LaYC (Pmmn) | r2SCAN+rVV10 | reflectance (λ = 450 nm): 42 % | reflectance (λ = 550 nm): 41 % | reflectance (λ = 633 nm): 40 % | reflectance (λ = 650 nm): 40 %
Pr3SbO3 (C2/m) | r2SCAN+rVV10 | ρ: 6.57 g/cm3 | decomposition energy (negative if stable): 22 meV atom⁻¹
HfZr2VN4 (C2) | DFT (PBEsol) | formation energy per atom: -1.7 eV per atom
potassium nickel(IV) periodate (KNiIO6) (P312), at 300 K | r2SCAN meta-GGA | lattice thermal conductivity κL: 9.1 W m⁻¹ K⁻¹ | lattice thermal conductivity without isotope scattering: 9.2 W m⁻¹ K⁻¹ | phonon thermal conductivity for a grain size of 100 nm: 6.5 W m⁻¹ K⁻¹ | phononic thermal diffusivity: 4.4 mm²/s | volumetric heat capacity at constant volume: 2.08 MJ/(m³ K) | heat-capacity-weighted anharmonic linewidth-to-frequency ratio in percent: 0.97
Sr5ZnGa6S15 (Ama2) | r2SCAN + spin-orbit coupling | valence-band spin splitting Δv: 0.00 meV | valence-band spin-splitting strength αv: 0.10 eV Å | conduction-band spin splitting: 0.00 meV
Sn2PbSi (I-42d), +1% uniaxial strain along [110] | r2SCAN meta-GGA | wavenumber of the lowest-lying optical phonon at the Brillouin zone centre (negative if imaginary): 34.89 1/cm
Ag2ZnFeF7 (Imma) | r2SCAN+U | vibrational Helmholtz free energy at 50 K: 41 meV atom⁻¹ | vibrational Helmholtz free energy at 100 K: 37 meV atom⁻¹ | vibrational Helmholtz free energy at 200 K: 20 meV atom⁻¹ | vibrational Helmholtz free energy at 298 K: -7 meV atom⁻¹ | vibrational Helmholtz free energy at 600 K: -131 meV atom⁻¹ | vibrational Helmholtz free energy at 1000 K: -353 meV atom⁻¹
AgPdO2 (I4122) | r2SCAN meta-GGA | principal component of the electric field gradient at the silver site: -6.31 ×10²¹ V/m² | Ag quadrupolar asymmetry parameter ηQ: 0.89 | principal component of the electric field gradient at the oxygen site: 3.35 ×10²¹ V/m² | O quadrupolar asymmetry parameter ηQ: 0.57 | magnitude of the O quadrupole coupling constant: 2.07 MHz | max. NQR freq. (O): 0.588 MHz
LaAgZnGa2 (I-4m2) | PET-OMat-S (machine-learned potential) | wavenumber of the lowest-lying optical phonon at the Brillouin zone centre (negative if imaginary): 54.20 1/cm
TiPtSe4 (P-3m1) | HSE06+D3(BJ) | mean atomic volume: 20 Å^3/atom
CuAlSeS (P-4) | PET-MAD-S 1.6 (machine-learned potential) (remark: without LO-TO splitting) | top zone-centre optical mode: 427 1/cm
Au6InO8Cl (Fm-3m) | r2SCAN meta-GGA | ⟨q_Bader⟩(Au): 1.00 e | ⟨q_Bader⟩(In): 1.93 e | ⟨q_Bader⟩(O): -0.90 e | ⟨q_Bader⟩(Cl): -0.70 e
SrMg2BiSb (Cmcm) | PBEsol+D3(BJ) | bulk elastic modulus: 42 GPa
TlNpGeSe3 (P21/m) | r2SCAN+rVV10 | Tl 6s orbital occupancy per atom: 1.9 | mean energy of the filled thallium 6s states measured from the valence band edge: -5.60 eV | Tl 6p orbital occupancy per atom: 0.9 | Np 6d orbital occupancy per atom: 2.0 | Np 5f orbital occupancy per atom: 4.2 | mean energy of the filled neptunium 5f states measured from the valence band edge: -0.74 eV
LaTiGe (I4/mmm) | r2SCAN meta-GGA | absorption cross section per unit volume of a small sphere in water from 400 to 700 nm: 14 μm²/μm³ | absorption cross section per unit volume of a small sphere in water from 700 to 1350 nm: 5.1 μm²/μm³
Ir4Ga8Si (Cmce) | HSE06 hybrid DFT | calculated direct band gap: 0.77 eV
amorphous Te0.31Ge0.27S0.22Se0.2 | r2SCAN+rVV10 (remark: a learned potential made the glass) | mass density: 4.340 g/cm3 | E-modulus: 17.994 GPa | mean coordination number (MCN): 2.567 | average nearest-neighbor bond length: 2.444 Å | energy of formation from the elements: -0.124 eV per atom
wolframite indium tantalate (P2/c) | r2SCAN meta-GGA | formation energy per atom: -2.6 eV per atom
LaMg4Pt (Pmma) | r2SCAN meta-GGA | (ρλ)_max (worst transport axis): 23.4 ×10⁻¹⁶ Ω m²
Ca2Zn12Al5 (R-3m) | r2SCAN meta-GGA | formation energy per atom: -0.2 eV per atom
bismuth triborate (BiB3O6) (Pca21) | HSE06+D3 | calculated bandgap: 5.5 eV [lab value: BiB3O6 (C2): band gap = 4.55 eV (single crystal)]
CsKTlCl3 (P21/m) | r2SCAN+rVV10 shifted to the HSE06 gap | zero-frequency electronic refractive index: 1.74 | ε_inf: 3.02 | refractive index at a wavelength of 589 nm: 1.78 | long-wavelength refractive-index anisotropy: 0.034 | Δn at 589 nm: 0.035 | Abbe number Vd: 27
CaYPtZn (Amm2) | r2SCAN meta-GGA | N(EF): 0.60 per eV per atom
marcasite iron ditelluride (Pnnm), Sb dopant on a Te site (Sb_Te) | HSE06 hybrid DFT | (0/−1) charge transition level above the VBM: 0.00 eV | (0/−1) charge transition level below the CBM: 1.09 eV
NaY2BiO6 (R3) | r2SCAN meta-GGA | splitting of the top two valence bands: 0.01 eV
orthorhombic SrSn(010) on a trigonal Ni2In3(0001) substrate, fit 3 | r2SCAN+rVV10 | work of separation: 1.03 J/m^2 | minimum distance across the interface d_min: 3.08 Å | interfacial contact potential: -2.34 eV
Zr4AuC2 (Cmcm) | r2SCAN meta-GGA | density of states at the Fermi level with spin-orbit coupling: 0.54 per eV per atom
C10H14MnN8O2 (P-1) | r2SCAN+rVV10 | elastic constant C11: 27.1 GPa | elastic constant C12: 10.9 GPa | elastic constant C13: 12.6 GPa | elastic constant C22: 31.1 GPa | elastic constant C23: 9.7 GPa | elastic constant C33: 25.2 GPa
PbV2O6 (C222) | HISS | highest phonon frequency at q = 0 for the cell used in the calculation: 1054 1/cm
CsVIO6 (P312) | r2SCAN meta-GGA | calculated bandgap: 1.0 eV
plutonium diselenide (PuSe2) (P4/nmm), +0.5% biaxial strain in the (001) plane | r2SCAN meta-GGA | N(E) within ~0.2 eV of EF: 0.641 states/eV per atom | spin polarisation near the Fermi level: 76.21 % | largest on-site spin moment: 5.013 Bohr magnetons | strain energy: 0.457 meV atom⁻¹ | average in-plane normal stress (+ tensile, − compressive): 0.799 GPa
Ni3Te2 (P21/m) | r2SCAN meta-GGA | one-dimensional rms displacement of Ni atoms at 298 K: 0.098 Å | one-dimensional rms displacement of Te atoms at 298 K: 0.085 Å